| formula | symmetry | case | functional | remark | conduction-band effective mass [m_0] | experimental value |
|---|---|---|---|---|---|---|
| ScInN$_{2}$ | P3m1 | (1+1) SL | LDA (VWN) | - | 0.21 | - |
| vacancy-ordered double perovskite Cs$_{2}$SnCl$_{6}$ | - | -0.5% isotropic strain within the (001) plane | GLLB-SC | - | 0.71 | - |
| rocksalt CsF | Fm$\bar{3}$m | under an applied pressure of 2 GPa | LDA | - | 1.01 | - |
| cubic SrTiO$_{3}$ | - | - | WC | - | 0.53 | electron mass 1.5 mₑ (a cyclotron mass, at a low temperature, by quantum oscillations, on electron-doped single crystals) |
| KAs4O6Br | P6/mmm | - | LDA | doubtful | 0.94 | - |
| CaGa$_{2}$O$_{2}$Se$_{2}$ | P$\bar{3}$m1 | - | r2SCAN+rVV10 | - | 0.23 | - |
| rocksalt MgSe | - | - | GGA-PBEsol | - | 0.29 | - |
| wurtzite CdTe | P6$_{3}$mc | - | LDA | - | 0.06 | CdTe (F-43m): electron mass 0.096 m_e (298 K, density-of-states) |
| YGaAl4N6 | Cm | +1% biaxial strain in the (001) plane, other dimensions held | GGA-PBE | - | 0.27 | - |
| ZnTe | - | +1% (001) biaxial strain, out-of-plane dimension fixed | LAK | - | 0.11 | unstrained ZnTe (cubic (Td), F-43m): electron mass 0.12 m_e (single crystal) |
| rock-salt PbSe | Fm-3m | +0.75% biaxial strain in the (001) plane | GGA-PBE | - | 0.12 | unstrained PbSe (Fm-3m): electron mass 0.07 m_e (300 K) |
| rock-salt SrS | Fm-3m | - | PBE+D3 | - | 0.42 | - |
| CsCl-type CsI | Pm$\bar{3}$m | - | r2SCAN+rVV10 | - | 0.55 | electron mass 0.96 m_e (CsCl type, polaron mass) |
| Li2CaSiO4 | P3121 | - | GGA-PBEsol | - | 0.62 | - |
| wurtzite ZnO | P63mc | +1.6% biaxial strain in the (0001) plane | GGA-PBE | - | 0.15 | unstrained ZnO (wurtzite, P63mc): electron mass 0.24 m_e |
| Na$_{2}$HgI$_{4}$ | P$\bar{4}$2m | - | PBEsol+D3(BJ) | - | 0.43 | - |
| Ba$_{2}$AlTaO$_{6}$ | Fm$\bar{3}$m | - | GGA-PBE | - | 0.86 | - |
| SrMg$_{2}$N$_{2}$ | P$\bar{3}$m1 | - | r²SCAN | - | 0.39 | - |
| chalcopyrite CuGaS2 | I-42d | - | r²SCAN | - | 0.20 | electron mass 0.13 m_e (phase-shift-difference) |
| YGeSbO$_{6}$ | R3 | - | r²SCAN | - | 0.47 | - |
| antifluorite Li$_{2}$Se | - | uniaxial [001] strain of +0.8% | GGA-PBE | doubtful | 0.38 | - |
| chalcopyrite CuGaTe$_{2}$ | - | - | GGA-PBEsol | - | 0.04 | - |
| Li$_{4}$Mg$_{3}$ZnAs$_{4}$ | P$\bar{4}$3m | - | GGA-PBEsol | - | 0.31 | - |
| MgHgS2 | P-4m2 | -3% uniaxial strain along [001], other dimensions held | PBE+D3(BJ) | - | 0.15 | - |
| InBPSb | P3m1 | - | LDA | doubtful: the gap is so narrow that the bands may be inverted | 0.27 | - |
| Si$_{3}$Ge$_{3}$N$_{8}$ | Pm | -0.75% isotropic strain within the (001) plane | GGA-PBEsol | - | 0.38 | - |
| Rb3KSe2Br12 | P-4m2 | - | PBEsol+D3(BJ) | - | 0.41 | - |
| GaBNP | P3m1 | -1.5% isotropic strain within the (0001) plane | r²SCAN | - | 0.24 | - |
| CaZn$_{2}$O$_{3}$ | I4/mmm | - | AM05 | - | 0.21 | - |
| InP | - | - | GGA-PBEsol | - | 0.04 | electron mass 0.077 m_e (zincblende, 300 K) |
| RaSrHfSnO$_{6}$ | Pmmm | - | r²SCAN | - | 0.36 | - |
| cubic BaSnO3 | Pm-3m | - | PW91 | - | 0.16 | BaSnO3 (cubic perovskite, Pm-3m): electron mass 0.19 m_e (doped, film, 300 K, FTIR free carrier absorption with Hall carrier concentration) |